Simulation summary

- NiAs-type MnSe (P6_3/mmc): HSE06 atomic volume 20.2 Å3/atom [observed: MnSe (P63mc): volume = 24.70 Å³/atom (diffraction)]
- ordered Hf0.5Ti0.5O2 (Pc): GGA-PBEsol atomic volume 10.5 Å3/atom
- Li4HCl3 (Pm-3m): GGA-PBEsol atomic volume 14.9 Å3/atom
- LaCu2 intermetallic (P6/mmm): GGA-PBE atomic volume 21.3 Å3/atom [observed: volume = 20.76 Å³/atom (diffraction)]
- NaVO3 (C2/c): r²SCAN+rVV10 atomic volume 11.5 Å3/atom [observed: NaVO3 (Cc): volume = 13.74 Å³/atom (diffraction)]
- yttrium aluminum carbide (YAl3C3) (R3m): r²SCAN atomic volume 12.6 Å3/atom
- yttrium fluoride (YF3) (P31c): r²SCAN0 atomic volume 11.3 Å3/atom [observed: YF3 (Pnma): volume = 11.95 Å³/atom (diffraction)]
- zirconium titanium nitride (ZrTi2N3) (I4/mmm): r²SCAN atomic volume 10.5 Å3/atom
- magnesium rhodium silicide (MgRh2Si2) (I4/mmm): r²SCAN atomic volume 15.5 Å3/atom
- HgI4 (P-4m2): r²SCAN atomic volume 46.0 Å3/atom
- AlB2N2P (P3m1), -2% biaxial strain in the (0001) plane: r²SCAN atomic volume 9.2 Å3/atom
- EuTeS3 (R3c): r²SCAN+rVV10 atomic volume 27.8 Å3/atom